Simulation summary

crystal & space group & case & theory & remark & result & expt. \\
\hline
CuAu-ordered Ga₀.₅Al₀.₅N & - & holes & r2SCAN + SOC & - & Seebeck coefficient at 600 K (doping 1e+18 per cm³) 743 μV/K; Seebeck coefficient at 600 K (doping 1e+19 per cm³) 545 μV/K; Seebeck coefficient at 600 K (doping 1e+20 per cm³) 350 μV/K; Seebeck coefficient at 600 K (doping 1e+21 per cm³) 176 μV/K & - \\
Bi₂CaBa₂ & Pnma & - & r2SCAN+rVV10 & - & energy above competing phases 0 meV/atom & - \\
cobalt tellurite (CoTeO₃) & Pnma & - & HSE & - & theoretical least direct gap 3.87 eV; theoretical band gap with spin-orbit coupling 3.82 eV & - \\
film of hexagonal BN(0001) on cubic ZnS(110) & - & - & r2SCAN+rVV10 with HSE06 band edges & - & valence offset (film less substrate) -0.0571 eV; conduction offset (film less substrate) 2.06 eV & - \\
CBBF (CsBe₂(BO₃)F₂) & R32 & - & GW (G0W0@r2SCAN) & - & theoretical least direct gap 9.66 eV; quasiparticle weight at valence top 0.82; quasiparticle weight at conduction bottom 0.89; theoretical band gap with spin-orbit coupling 9.63 eV; theoretical least direct gap with spin-orbit coupling 9.66 eV & optical gap 8.23 eV (UV absorption edge) \\
Pt2Te3 & R-3c & - & r2SCAN+rVV10 & - & volume 24.7 Å³/atom & Pt2Te3 (R-3m): volume 23.54 Å³/atom (diffraction) \\
Ag4Zn2Si2Se3S5 & P1 & +4.5% uniaxial strain along [100] & r2SCAN0 & - & theoretical band gap 3.31 eV & - \\
Pb₂Cd₂Se₃Te & P3m1 & - & r²SCAN & - & median energy of the optical transitions 4.286 eV & - \\
Mg₃BeTe₄ & P-43m & - & GGA-PBEsol & - & volume 30.2 Å³/atom & - \\
ordered Mg₁.₅Zn₁.₅In₄ & Immm & - & r²SCAN & - & resistivity times mean free path along worst axis 13.7 ×10⁻¹⁶ Ω m² & - \\
barium dititanate (BaTi₂O₅) & Pnma & (100) biaxial strain, ε_∥ = +1.5%, ε_⊥ = 0 & rigid-ion Morse (force field) & - & energy relative to the unstrained cell 5.414 meV/atom; mean in-plane stress, positive in tension 4.010 GPa & - \\
C8H18I4Si2 & P-1 & - & r2SCAN+rVV10 & - & distance to the next valence band 0.48 eV & - \\
SnGaMg₄ & C2/m & - & r²SCAN & - & electrons per atom (filled shells, Sn 5p) 3.8; band centre from the Fermi level (filled shells, Sn 5p) -3.08 eV & - \\
Co₂CaSbN & Cmcm & - & r²SCAN & - & states at Fermi level with spin-orbit coupling 0.24 per eV per atom & - \\
NpBa₂Tl₃Te₆ & C2/m & 237Np Mössbauer spectrum & r2SCAN+rVV10 & - & isomer shift against NpAl2 (Np) 3 mm/s & - \\
stannite-type copper zinc silicon sulfide & - & - & r2SCANh & without LO-TO splitting & top optical phonon 514 cm-1 & - \\
SnRhS & P-1 & Sb_{S}, 1/12 substitution & r²SCAN & - & lattice constant a 6.252 Å; lattice constant b 6.263 Å; lattice constant c 6.293 Å; mean distance from the doped site to its 4 nearest neighbours 2.603 Å; change in volume per atom 1.647 % & - \\
Sn₂CaSrP₂ & P4mm & - & r2SCAN+rVV10 & - & unscreened plasma energy of free electrons 4.29 eV; least unscreened plasma energy over polarisations 1.86 eV; lowest plasmon 14.01 eV; sunlight absorbed by an opaque piece 54 %; daylight through a 10 nm film 42 %; width of hyperbolic range 0.53 eV & - \\
neodymium aluminate perovskite & R-3c & - & r2SCAN shifted to the HSE06 gap & 4f levels left out & onset of direct absorption at 1 per μm 6.07 eV; theoretical onset above band gap 0.33 eV; onset of direct absorption at 10 per μm 6.87 eV; direct absorption at 589 nm 0.00 per μm; efficiency of an ideal solar cell 0.5 μm thick by direct absorption 0.0 % & - \\
Zn₂Si₂As₃P & C2 & - & r²SCAN & - & theoretical band gap 1.43 eV & - \\
Cr₃Nb₃C & Fd-3m & temperature: 600 K & r²SCAN & - & cubic forces at classical thermal displacements percent of harmonic 16; four phonon percent of heat carrying phonons scattering 7; tunnelling percent of conductivity 5 & - \\
cinnabar (mercuric sulfide) & - & - & GGA-PBEsol & - & density 8.299 g/cm³; mean distance to the nearest neighbour 2.385 Å; lattice constant a 4.140 Å; lattice constant c 9.411 Å; mean distance from the S site to its 2 nearest neighbours 2.385 Å & density 8.09 g/cm³ (red, 298 K), a = 4.149, c = 9.504 Å (α, cinnabar) \\
CrRu₂Si & Fm-3m & - & r²SCAN & - & Curie Weiss temperature -437 K & - \\
β-YAl3 & R-3m & (20-25) surface & GGA-PBEsol & - & surface energy 1.38 J/m2 & - \\